First-principles data

Measurements on FeTiO3 (R-3) find a volume of 10.53 Å³/atom (diffraction). Within r2SCAN+U, FeTiO3 (space group Cc) is found to have an atomic volume of 11 Å³/atom.
CaMg2As2O8 (space group P-3) was studied in r2SCAN+rVV10, where its atomic volume equals 14 Å³/atom.
MgZn2S3 (space group Cmc2_1) was studied in MACE-MPA-0 (machine-learned potential), where its atomic volume equals 21 Å³/atom.
Within DFT-r2SCAN, Zr2Zn3Sn (space group Fmmm) is found to have an atomic volume of 18 Å³/atom.
Au2AgNiIn2 (space group C2) was studied in DFT-PBEsol, where its atomic volume equals 18 Å³/atom.
Within DFT-HSE06, IrIn2 (space group Fddd) (-2.25% uniaxial strain along [100]) is found to have an atomic volume of 20 Å³/atom.
PNTe (space group P-1) was studied in r2SCAN+rVV10, where its atomic volume equals 22 Å³/atom.
GaAl3SbPAs2 (space group Amm2) was studied in SCAN (remark: doubtful: the cell isn't fully relaxed), where its atomic volume equals 24 Å³/atom.
TiWC2 (space group R-3m) was studied in DFT-r2SCAN, where its atomic volume equals 10 Å³/atom.
Within revTPSS, Mg3Ni (space group P4_2/mnm) is found to have an atomic volume of 19 Å³/atom.
K2CoPt2S4 (space group C2/m) was studied in DFT-r2SCAN, where its atomic volume equals 23 Å³/atom.
Within DFT-r2SCAN, RbLuCu2P2 (space group P-3m1) is found to have an atomic volume of 20 Å³/atom.